{"formula": "low-temperature tetragonal La2CoO4", "case": "temperature: 300, grain: 50", "xc": "r2SCAN", "remark": "without scattering by spins", "lattice thermal conductivity along the most conductive direction at room temperature (BTE, r2SCAN) [W m⁻¹ K⁻¹]": 2.46, "r2SCAN-BTE orientationally averaged lattice thermal conductivity at room temperature in the isotopically pure limit [W m⁻¹ K⁻¹]": 2.44, "BTE-calculated LTC along the a axis at room temperature using r2SCAN [W m⁻¹ K⁻¹]": 2.46, "b-axis lattice thermal conductivity at room temperature from the Boltzmann transport equation with r2SCAN [W m⁻¹ K⁻¹]": 2.46, "lattice contribution to the c-axis thermal conductivity at room temperature from Boltzmann transport theory at the r2SCAN level [W m⁻¹ K⁻¹]": 2.37}
{"formula": "ZnIn2SnP4", "sg": "I-42m, No. 121", "xc": "r2SCAN", "lattice thermal conductivity along the most conductive direction at room temperature (BTE, r2SCAN) [W m⁻¹ K⁻¹]": 38.65}
{"formula": "Mg4ZnSe5", "sg": "P21", "case": "temperature: 300", "xc": "r²SCAN+rVV10", "lattice thermal conductivity along the most conductive direction at room temperature (BTE, r2SCAN) [W m⁻¹ K⁻¹]": 12.37, "r2SCAN-BTE orientationally averaged lattice thermal conductivity at room temperature in the isotopically pure limit [W m⁻¹ K⁻¹]": 12.10, "four-phonon contribution to the total scattering rate of heat-carrying phonons at room temperature (BTE, r2SCAN) [%]": 14.8, "r2SCAN BTE mean free path Λ50 at 50% thermal conductivity accumulation at room temperature [nm]": 119.9, "BTE-calculated LTC along the a axis at room temperature using r2SCAN [W m⁻¹ K⁻¹]": 11.10, "b-axis lattice thermal conductivity at room temperature from the Boltzmann transport equation with r2SCAN [W m⁻¹ K⁻¹]": 12.37}
{"formula": "CuAl2AsSe2", "sg": "I-4m2, No. 119", "xc": "r2SCAN", "lattice thermal conductivity along the most conductive direction at room temperature (BTE, r2SCAN) [W m⁻¹ K⁻¹]": 9.98}
{"formula": "ZnSn3O7", "sg": "Pmn21, No. 31", "case": "temperature: 300", "xc": "r2SCAN", "lattice thermal conductivity along the most conductive direction at room temperature (BTE, r2SCAN) [W m⁻¹ K⁻¹]": 30.13, "r2SCAN-BTE orientationally averaged lattice thermal conductivity at room temperature in the isotopically pure limit [W m⁻¹ K⁻¹]": 18.94, "four-phonon contribution to the total scattering rate of heat-carrying phonons at room temperature (BTE, r2SCAN) [%]": 4.0, "r2SCAN BTE mean free path Λ50 at 50% thermal conductivity accumulation at room temperature [nm]": 82.6, "BTE-calculated LTC along the a axis at room temperature using r2SCAN [W m⁻¹ K⁻¹]": 30.13, "b-axis lattice thermal conductivity at room temperature from the Boltzmann transport equation with r2SCAN [W m⁻¹ K⁻¹]": 9.60}
{"formula": "ordered Cd0.8Zn0.2Se", "sg": "I-4, No. 82", "case": "temperature: 300, grain: 50", "xc": "r²SCAN+rVV10", "lattice thermal conductivity along the most conductive direction at room temperature (BTE, r2SCAN) [W m⁻¹ K⁻¹]": 4.89, "r2SCAN-BTE orientationally averaged lattice thermal conductivity at room temperature in the isotopically pure limit [W m⁻¹ K⁻¹]": 4.67, "four-phonon contribution to the total scattering rate of heat-carrying phonons at room temperature (BTE, r2SCAN) [%]": 25.1, "r2SCAN BTE mean free path Λ50 at 50% thermal conductivity accumulation at room temperature [nm]": 149.2, "BTE-calculated LTC along the a axis at room temperature using r2SCAN [W m⁻¹ K⁻¹]": 4.89, "b-axis lattice thermal conductivity at room temperature from the Boltzmann transport equation with r2SCAN [W m⁻¹ K⁻¹]": 4.89}
{"formula": "PbSnS2", "sg": "P21/c, No. 14", "case": "temperature: 300", "xc": "r²SCAN+rVV10", "lattice thermal conductivity along the most conductive direction at room temperature (BTE, r2SCAN) [W m⁻¹ K⁻¹]": 1.75, "r2SCAN-BTE orientationally averaged lattice thermal conductivity at room temperature in the isotopically pure limit [W m⁻¹ K⁻¹]": 1.31, "four-phonon contribution to the total scattering rate of heat-carrying phonons at room temperature (BTE, r2SCAN) [%]": 9.4, "r2SCAN BTE mean free path Λ50 at 50% thermal conductivity accumulation at room temperature [nm]": 14.6, "BTE-calculated LTC along the a axis at room temperature using r2SCAN [W m⁻¹ K⁻¹]": 1.45, "b-axis lattice thermal conductivity at room temperature from the Boltzmann transport equation with r2SCAN [W m⁻¹ K⁻¹]": 0.82, "expt.": "PbSnS2 (alloy, Pnma): thermal conductivity 1.16 W/(m K) (in the basal plane, 295 K)"}
{"formula": "Na2GeS3", "sg": "P21/c, No. 14", "xc": "r²SCAN+rVV10", "lattice thermal conductivity along the most conductive direction at room temperature (BTE, r2SCAN) [W m⁻¹ K⁻¹]": 1.47}
{"formula": "TaNb2B3O12", "sg": "I41/amd, No. 141", "case": "temperature: 300", "xc": "r2SCAN", "lattice thermal conductivity along the most conductive direction at room temperature (BTE, r2SCAN) [W m⁻¹ K⁻¹]": 35.43, "r2SCAN-BTE orientationally averaged lattice thermal conductivity at room temperature in the isotopically pure limit [W m⁻¹ K⁻¹]": 32.25, "four-phonon contribution to the total scattering rate of heat-carrying phonons at room temperature (BTE, r2SCAN) [%]": 2.2, "r2SCAN BTE mean free path Λ50 at 50% thermal conductivity accumulation at room temperature [nm]": 184.3, "BTE-calculated LTC along the a axis at room temperature using r2SCAN [W m⁻¹ K⁻¹]": 30.50, "b-axis lattice thermal conductivity at room temperature from the Boltzmann transport equation with r2SCAN [W m⁻¹ K⁻¹]": 30.50}
{"formula": "CuZn2ScO4", "sg": "P-3m1, No. 164", "case": "temperature: 300", "xc": "r2SCAN", "lattice thermal conductivity along the most conductive direction at room temperature (BTE, r2SCAN) [W m⁻¹ K⁻¹]": 19.79, "r2SCAN-BTE orientationally averaged lattice thermal conductivity at room temperature in the isotopically pure limit [W m⁻¹ K⁻¹]": 18.33, "four-phonon contribution to the total scattering rate of heat-carrying phonons at room temperature (BTE, r2SCAN) [%]": 8.8, "r2SCAN BTE mean free path Λ50 at 50% thermal conductivity accumulation at room temperature [nm]": 54.3, "BTE-calculated LTC along the a axis at room temperature using r2SCAN [W m⁻¹ K⁻¹]": 19.79, "b-axis lattice thermal conductivity at room temperature from the Boltzmann transport equation with r2SCAN [W m⁻¹ K⁻¹]": 19.79}